Computed values

Experimentally, unstrained Nb5Te4 (I4/m) has a volume of 21.63 Å³/atom (diffraction). According to PET-OMAD-S (machine-learned potential), Nb<sub>5</sub>Te<sub>4</sub> [I4/m, No. 87] (biaxial ε<sub>∥</sub> = +1%, (001) plane) has a volume of 21.6 Å³/atom.
At the HSE06 level, Cu2SnTe3 [Imm2] shows a volume of 29.0 Å³/atom.
At the r2SCAN level, Li<sub>2</sub>ZrGeO [P4/mmm, No. 123] shows a volume of 13.5 Å³/atom.
According to r2SCAN+rVV10, ScMoN<sub>3</sub> [Ama2, No. 40] has a volume of 13.0 Å³/atom.
At the Stillinger-Weber (force field) level, Hg7S2Se2Te3 [R3m] shows a volume of 29.4 Å³/atom.
According to r2SCAN+U, a random mixed crystal of Ca<sub>x</sub>Sr<sub>1−x</sub>V<sub>4</sub>O<sub>9</sub> (x = 0.5) [P4/n, No. 85] has a volume of 12.7 Å³/atom.
At the r2SCAN level, Rb<sub>2</sub>Np<sub>3</sub>IrO<sub>12</sub> [R-3m, No. 166] shows a volume of 17.4 Å³/atom.
At the r2SCAN level, Ir2HgGa [P42/mmc] shows a volume of 15.6 Å³/atom.